First-principles data

Crystal; Space group; Case; Method; Result; measured
Ga2PN; P-4m2, no. 115; -; PET-OMAD-S (machine-learned potential); entropy at 298.15 K 89.04 J/(mol K); -
Cs2InGaTe4; I-42m, no. 121; -; r²SCAN, harmonic; "ratio of the lowest phonon gap's upper edge to its lower (1 if there is no gap) by r2SCAN 1.07; zero-point energy by r2SCAN 17.3 meV per atom; vibrational entropy at 298 K by r2SCAN 396.8 J/(mol K)"; -
cubic SrVO3; -; double counting: following, kelvin: 600; PBEsol+DMFT at 600 K, paramagnetic; "paramagnet's gap by DMFT 0.0 eV; mass enhancement by DMFT 1.6; electronic heat capacity coefficient γ by DMFT, per formula unit 7.7 mJ/(mol K²); paramagnet's largest lasting local moment along one axis by DMFT 0.4 μB; largest instantaneous local moment along one axis by DMFT 1.58 μB"; SrVO3 (Pm-3m): Sommerfeld coefficient 8.2 mJ/(mol K²) (from about 0.5 to 20 K, by heat-pulse calorimetry, on a polycrystal)
NaBiTe2; R-3m, no. 166; -; PBEsol, quasi-harmonic to first order, at constant pressure, with the electrons' part, if any; heat capacity at constant pressure at 300 K by PBEsol 101.2 J/(mol K); -
La3Au3As4; C2/m, no. 12; -; PET-MAD, harmonic, at constant volume, on a structure that the potential relaxed and DFT didn't; harmonic heat capacity at 298 K by a learned potential 243 J/(mol K); -
BaIn4; I4/mmm, no. 139; element: Ba; PBEsol, harmonic, at constant volume; harmonic heat capacity at 298 K by PBEsol 122.5 J/(mol K); -
wurtzite boron nitride (BN); -; -; PET-OMAD-S (machine-learned potential); "mean linear thermal expansion coefficient at 300 K 1.749 10⁻⁶/K; mean Grüneisen parameter at 300 K 0.796; heat capacity at constant pressure at 300 K 17.102 J/(mol K); entropy at 298.15 K 7.280 J/(mol K)"; "linear thermal expansion coefficient 2.7 10⁻⁶/K (wurtzite, 296 K), heat capacity 16.51 J/(mol K) (w-BN (wurtzite), 300 K); BN (α, hexagonal, P63/mmc): standard entropy 15 J/(mol K)"
YbNiH3; Pm-3m, no. 221; -; r²SCAN, harmonic; "vibrational entropy at 298 K by r2SCAN 85.0 J/(mol K); lowest phonon among the waves that double the cell (negative if imaginary) by r2SCAN 73 cm⁻¹; highest phonon at Γ without the LO shift by r2SCAN 1180 cm⁻¹; mean phonon frequency by r2SCAN 607 cm⁻¹; zero-point energy by r2SCAN 113.0 meV per atom; most imaginary phonon (negative, or 0 if there is none) by r2SCAN 0 cm⁻¹"; -
TlBaBiSnTe5; Cmc2_1, no. 36; temperature: 300; PET-MAD, anharmonic (SCPH), at 300 K, on a structure that the potential relaxed and DFT didn't; "volume at 300 K by SCPH in a learned potential 38.18 Å³ per atom; vibrational entropy at 300 K by SCPH in a learned potential 474.3 J/(mol K)"; -
Na2PdAs2; Cmcm, no. 63; temperature: 600; PET-OMat, anharmonic (SCPH), on a structure that the potential relaxed and DFT didn't; "vibrational entropy at 600 K by SCPH in a learned potential 293.0 J/(mol K); temperature from which it is stable by SCPH in a learned potential 0.0 K"; -
Hf2NCl2; P-3m1, no. 164; -; a learned potential, harmonic, on a structure that the potential relaxed and DFT didn't; "ratio of the lowest phonon gap's upper edge to its lower (1 if there is no gap) by a learned potential 1.09; zero-point energy by a learned potential 45.9 meV per atom; vibrational entropy at 298 K by a learned potential 136.5 J/(mol K)"; -
Ag3AsS4 (silver thioarsenate); I-42m, no. 121; element: Ag; PET-MAD, harmonic, at constant volume, on a structure that the potential relaxed and DFT didn't; harmonic heat capacity at 298 K by a learned potential 185.6 J/(mol K); -
TaMo2; I4/mmm, no. 139; -; PBEsol; "lowest optical phonon at the zone centre (negative if imaginary) 168.0 cm⁻¹; mean linear thermal expansion coefficient at 300 K 4.861 10⁻⁶/K; thermal expansion coefficient across the c axis at 300 K 4.810 10⁻⁶/K; thermal expansion coefficient along the c axis at 300 K 4.964 10⁻⁶/K; mean Grüneisen parameter at 300 K 1.553; heat capacity at constant pressure at 300 K 71.10 J/(mol K)"; -
CsCl-type MgAg; -; pressure: 5 GPa; PBEsol; "mean linear thermal expansion coefficient at 300 K 15.16 10⁻⁶/K; mean Grüneisen parameter at 300 K 1.851; heat capacity at constant pressure at 300 K 48.24 J/(mol K); entropy at 298.15 K 70.30 J/(mol K)"; "MgAg (Pm-3m) at ambient pressure: heat capacity 48.8 J/(mol K) (290 to 373 K); MgAg (Pm-3m) at ambient pressure: linear thermal expansion coefficient 21 10⁻⁶/K (293 K)"
NbCl5 (niobium pentachloride); P-1, no. 2; -; r²SCAN+rVV10, harmonic; "ratio of the lowest phonon gap's upper edge to its lower (1 if there is no gap) by r2SCAN 1.08; zero-point energy by r2SCAN 34.7 meV per atom; vibrational entropy at 298 K by r2SCAN 210.0 J/(mol K); harmonic heat capacity at 298 K by r2SCAN 136.8 J/(mol K)"; NbCl5 (C2/m): standard entropy 210.5 J/(mol K) (single crystal, 298 K), heat capacity 148.1 J/(mol K) (single crystal, 298 K)
KCdSb; P4/nmm, no. 129; -; PET-OMAD-S (machine-learned potential); entropy at 298.15 K 141.51 J/(mol K); -
rock-salt strontium selenide (SrSe); Fm-3m, no. 225; -; PBEsol; "mean linear thermal expansion coefficient at 300 K 14.41 10⁻⁶/K; mean Grüneisen parameter at 300 K 1.457; heat capacity at constant pressure at 300 K 49.40 J/(mol K); entropy at 298.15 K 81.20 J/(mol K)"; -
rock-salt lead selenide (PbSe); Fm-3m, no. 225; -; PBE; "mean linear thermal expansion coefficient at 300 K 23.59 10⁻⁶/K; mean Grüneisen parameter at 300 K 2.440; heat capacity at constant pressure at 300 K 51.78 J/(mol K); entropy at 298.15 K 104.56 J/(mol K)"; linear thermal expansion coefficient 20 10⁻⁶/K (clausthalite, 298 K), Grüneisen parameter 2 (powder, 298 K, thermodynamic), heat capacity 50.2 J/(mol K) (298.15 K, evaluated compilation), standard entropy 102.5 J/(mol K) (clausthalite, 298.15 K)
rutile-type osmium dioxide (OsO2); -; -; PBEsol; "lowest optical phonon at the zone centre (negative if imaginary) 153.4 cm⁻¹; mean linear thermal expansion coefficient at 300 K 2.335 10⁻⁶/K; mean Grüneisen parameter at 300 K 0.754; heat capacity at constant pressure at 300 K 54.60 J/(mol K); entropy at 298.15 K 52.14 J/(mol K)"; linear thermal expansion coefficient 2.1 10⁻⁶/K (rutile, in the basal plane, 298 K), heat capacity 57.09 J/(mol K) (tetragonal, 298 K), standard entropy 12.4 cal/(mol K) (298 K)
wurtzite silicon carbide (SiC); -; pressure: 6 GPa; PBEsol; "lowest optical phonon at the zone centre (negative if imaginary) 252.2 cm⁻¹; mean linear thermal expansion coefficient at 300 K 1.907 10⁻⁶/K; thermal expansion coefficient across the c axis at 300 K 1.878 10⁻⁶/K; thermal expansion coefficient along the c axis at 300 K 1.966 10⁻⁶/K; mean Grüneisen parameter at 300 K 0.643; heat capacity at constant pressure at 300 K 26.58 J/(mol K)"; "SiC (hexagonal, P63mc) at ambient pressure: linear thermal expansion coefficient 4.3 10⁻⁶/K (in the basal plane); SiC (phase not stated) at ambient pressure: linear thermal expansion coefficient 4 10⁻⁶/K (filament), linear thermal expansion coefficient 4.68 10⁻⁶/K (along c), Grüneisen parameter 0.76 (300 K), heat capacity 6.37 cal/(mol K) (298 K)"
Cs2Ti3O7; P-42_1m, no. 113; -; a learned potential, harmonic, at constant volume, on a structure that the potential relaxed and DFT didn't; harmonic heat capacity at 298 K by a learned potential 230 J/(mol K); -
TaSb; P6/mmm, no. 191; -; PET-OMAD, quasi-harmonic to first order, at constant pressure (on a structure that the potential relaxed and DFT didn't); heat capacity at constant pressure at 300 K by a learned potential 48.8 J/(mol K); -
rock-salt LiCl; Fm-3m; -; PBEsol; "mean linear thermal expansion coefficient at 300 K 40.91 10⁻⁶/K; mean Grüneisen parameter at 300 K 1.853; heat capacity at constant pressure at 300 K 48.98 J/(mol K); entropy at 298.15 K 57.46 J/(mol K)"; linear thermal expansion coefficient 44 10⁻⁶/K, Grüneisen parameter 1.69 (NaCl structure, 298 K, thermal expansion data), heat capacity 48 J/(mol K) (298.15 K, evaluated compilation), standard entropy 59.33 J/(mol K) (298.15 K)
hexagonal diamond Si; P63/mmc; -; PBEsol; "lowest optical phonon at the zone centre (negative if imaginary) 93.56 cm⁻¹; mean linear thermal expansion coefficient at 300 K 1.948 10⁻⁶/K; thermal expansion coefficient across the c axis at 300 K 1.823 10⁻⁶/K; thermal expansion coefficient along the c axis at 300 K 2.197 10⁻⁶/K; mean Grüneisen parameter at 300 K 0.331; heat capacity at constant pressure at 300 K 20.01 J/(mol K)"; "Si (Fd-3m): linear thermal expansion coefficient 2.6 10⁻⁶/K (300 K), Grüneisen parameter 0.466 (295 K, from compiled thermal expansion), heat capacity 20 J/(mol K) (at STP); Si (diamond cubic, Fd-3m): linear thermal expansion coefficient 2.5 10⁻⁶/K (298 K); Si (diamond structure, Fd-3m): linear thermal expansion coefficient 2.6 10⁻⁶/K (298 K)"
BaMg2As2; I4/mmm; element: Ba; PBEsol, harmonic, at constant volume; harmonic heat capacity at 298 K by PBEsol 117.0 J/(mol K); -
Mg3Cl5F; P31m, no. 157; -; PET-MAD corrected by r²SCAN+rVV10, by thermodynamic integration; "melting point 674 K; heat of fusion by a potential corrected by DFT 76.5 kJ/mol; change of volume on melting by a potential corrected by DFT 7.9 %"; -
PtThO; P4/nmm, no. 129; -; PET-MAD, harmonic (on a structure that the potential relaxed and DFT didn't); "ratio of the lowest phonon gap's upper edge to its lower (1 if there is no gap) by a learned potential 1.66; zero-point energy by a learned potential 33.0 meV per atom; vibrational entropy at 298 K by a learned potential 120.9 J/(mol K); harmonic heat capacity at 298 K by a learned potential 68.1 J/(mol K)"; -
Dy2Pt4Ga3; Cmce, no. 64; -; r²SCAN, harmonic; "ratio of the lowest phonon gap's upper edge to its lower (1 if there is no gap) by r2SCAN 1.15; zero-point energy by r2SCAN 22.4 meV per atom; vibrational entropy at 298 K by r2SCAN 376.2 J/(mol K)"; -
AgGd3O6; P-1, no. 2; -; PET-OMat, harmonic (on a structure that the potential relaxed and DFT didn't); "ratio of the lowest phonon gap's upper edge to its lower (1 if there is no gap) by a learned potential 1; zero-point energy by a learned potential 52.0 meV per atom; vibrational entropy at 298 K by a learned potential 246 J/(mol K); harmonic heat capacity at 298 K by a learned potential 209 J/(mol K)"; -
Ba4TeSe3; Pm-3m, no. 221; -; PBEsol; "mean electronic relative permittivity 5.718; mean linear thermal expansion coefficient at 300 K 14.86 10⁻⁶/K; mean Grüneisen parameter at 300 K 1.520; heat capacity at constant pressure at 300 K 200.16 J/(mol K); entropy at 298.15 K 378.48 J/(mol K); long-wavelength refractive index (mean over directions) 2.391"; -
DyPtGa; Pnma, no. 62; -; a learned potential, quasi-harmonic to first order, at constant pressure, on a structure that the potential relaxed and DFT didn't; heat capacity at constant pressure at 300 K by a learned potential 73.8 J/(mol K); -
Co2HfSi2; I4/mmm; -; PBEsol; "lowest optical phonon at the zone centre (negative if imaginary) 142.8 cm⁻¹; mean linear thermal expansion coefficient at 300 K 7.600 10⁻⁶/K; mean Grüneisen parameter at 300 K 1.710; heat capacity at constant pressure at 300 K 108.85 J/(mol K); entropy at 298.15 K 122.00 J/(mol K)"; -